PET-OMat-S (machine-learned potential) predicts that ω-Nb (P6/mmm) has a cell volume per atom of 18.7 Å³ per atom. In the lab, Nb (Im-3m) shows a volume of 18.07 Å³/atom (diffraction).

r2SCAN+rVV10 gives ZrS2 on Mo0.75W0.25Te2 (remark: unreliable, as it has next to no gap) an interlayer binding energy per unit area of 15.81 meV/Å², a van der Waals gap of 3.586 angstrom and a dipole-induced potential step at the interface of 0.235 eV.

r2SCAN meta-GGA predicts that the ruthenium zinc phosphide Ru$_6$ZnP$_4$ (P$\bar{6}$m2, hexagonal) has a ρλ product along the least favorable axis of 29.0 ×10⁻¹⁶ Ω m².

r2SCAN meta-GGA gives DyAg4Cd (F-43m, cubic) a shear modulus of 37 GPa and an E of 97 GPa.

DFT (PBEsol) gives GaIn$_3$As$_2$NSb (Cm, monoclinic) (remark: doubtful: the cell and its end members may not have kept one structure) a ΔE$_{mix}$ vs. Cm In$_3$GaAs$_3$Sb and Cm In$_3$GaN$_3$Sb of 114.8 meV per atom.

r2SCAN meta-GGA predicts that GeOsS (Pmn2$_1$, orthorhombic) has a cell volume per atom of 16.1 Å³ per atom.

HSE06 hybrid DFT predicts that a v$_\text{Al}^{0}$ center in Ti$_7$Al$_6$ intermetallic (R$\bar{3}$m, rhombohedral) (52-atom cell, Ti-rich) (remark: doubtful: it includes the strain energy of another functional's geometry) has a formation energy E$_f$ of 1.56 eV.

PBEsol+DMFT at 600 K with a fixed double counting, paramagnetic gives the titanium chromium telluride Ti$_6$CrTe (Pm$\bar{3}$, cubic) (double counting: fixed, bands: pbesol, kelvin: 600) an E$_g$ (DMFT, paramagnetic) of 0.0 eV, a mass enhancement m*/m from DFT+DMFT of 1.71, a coefficient of the T-linear electronic heat capacity per formula unit in DMFT of 64.5 mJ/(mol K²), a DMFT local moment m$_{loc}$ on long timescales of 1.94 μB and a DMFT instantaneous local magnetic moment of 2.84 μB.

r2SCAN+rVV10 predicts that the (10-14) surface of CdInSbTe (R3m) has a surface formation energy of 0.57 J m-2.

r2SCAN+rVV10 gives BaNpCl6 (R-3) a heat of formation of -2.47 eV per atom.

r2SCAN meta-GGA gives the zirconium tungsten silicide Zr$_2$W$_3$Si$_4$ (P2$_1$/c, monoclinic) a shear modulus of 104 GPa, an E of 269 GPa, a lateral contraction ratio ν of 0.29, a crystal density of 10 g/cm^3, a modulus of hydrostatic compression of 212 GPa and a Ranganathan–Ostoja-Starzewski anisotropy index of 0.12.

r2SCAN meta-GGA predicts that Ba$_3$Ga$_2$ intermetallic (C2/c, monoclinic) has a density of states at the Fermi level of 0.50 per eV per atom.

r2SCAN+rVV10 predicts that CsCl-type CsBr (Pm$\bar{3}$m, cubic) has a hull distance of 0.0 meV per atom, an atomization energy per atom of 3.19 eV per atom and a crystal density of 4.57 g/cm^3. Experimentally, it has a cohesive energy of 591 kJ/mol (heats of formation) and a density of 4.44 g/cm³ (CsCl type, 293 K).

r2SCAN meta-GGA predicts that Sc$_2$CoSn$_2$ intermetallic (I4$_1$/amd, tetragonal) has a V$_{zz}$ at the Sc nucleus of 3.26 ×10²¹ V/m², a Sc quadrupolar asymmetry parameter η$_Q$ of 0.81, a magnitude of C$_Q$(Sc) of 17.4 MHz, a highest-frequency Sc NQR line of 3.46 MHz, a V$_{zz}$ at the Co nucleus of 3.52 ×10²¹ V/m² and a Co quadrupolar asymmetry parameter η$_Q$ of 0.00.

r2SCAN meta-GGA predicts that La$_2$Zn$_5$Pb intermetallic (Cmcm, orthorhombic) has an elastic constant C$_{11}$ of 129 GPa, an elastic constant C$_{12}$ of 37.3 GPa, an elastic constant C$_{13}$ of 45.9 GPa, an elastic constant C$_{22}$ of 127 GPa, an elastic constant C$_{23}$ of 28.3 GPa and an elastic constant C$_{33}$ of 139 GPa.

r2SCAN meta-GGA gives the barium indium technetium oxide Ba$_2$InTcO$_6$ (Fm$\bar{3}$m, cubic) a calculated band gap E$_g$ of 0.00 eV.

HISS gives WCr2PtC (P4/mmm) (+1% biaxial strain in the (001) plane, other dimensions held) a calculated band gap E$_g$ of 0.00 eV.

r2SCAN meta-GGA predicts that CrIr$_2$ intermetallic (Cm, monoclinic) has a DOS near E$_F$ (about ±0.2 eV) of 0.784 states/eV per atom.

DFT-LDA predicts that ordered Mg$_{0.6}$Zn$_{0.1}$Cd$_{0.3}$ (Cm, monoclinic) has a DOS near E$_F$ (about ±0.4 eV) of 0.323 states/eV per atom.

r2SCAN+rVV10 predicts that C13H12N4O (P-1) has a valence-band hole effective mass at an angle of 4° to a of 5.6 m_e, a m$_h$* (14° from b) of 24 m_e and a hole effective mass at 12° from the normal to the ab plane of 33 m_e.

HSE06 hybrid DFT gives the cesium potassium beryllium bromide CsKBe$_2$Br$_6$ (Cm, monoclinic) (+1.5% biaxial strain in the (100) plane) a calculated minimum vertical band gap of 5.712 eV.

r2SCAN+rVV10 shifted to the HSE06 gap predicts that orthorhombic PbBr$_2$ has a direct absorption edge (α = 1 μm⁻¹) of 4.18 eV, a calculated blueshift of the absorption onset from the bandgap of 0.12 eV, a direct absorption edge (α = 10 μm⁻¹) of 4.28 eV, a direct absorption coefficient at 589 nm of 0.00 per μm and a theoretical maximum power conversion efficiency of a 0.5 μm thick solar cell from direct absorption of 0.0 %.

DFT (PBEsol) predicts that tetragonal Cr$_2$B has a calculated band gap E$_g$ of 0.00 eV. Measurements on Cr2B (I4/mcm) find a band gap of 0 eV (tetragonal, metallic, no gap).

DFT-LDA predicts that ordered Ga$_{0.2}$Al$_{0.8}$Sb (I$\bar{4}$m2, tetragonal) has a heat of formation of -0.13 eV per atom.